DFT results

In experiments on FeCr2S4 (Fd-3m), the ordered moment is 4.2 μB (for Fe, at 4.2 K, by neutron diffraction, on a powder) and the ordered moment is 2.9 μB (for Cr, at 4.2 K, by neutron diffraction, on a powder). With PBE+D3, we obtain for spinel FeCr2S4 (Fd-3m) (remark: D3 may have made this false) a Fe spin magnetic moment ms of 2.90 μ_B and a Cr spin magnetic moment ms of 2.55 μ_B.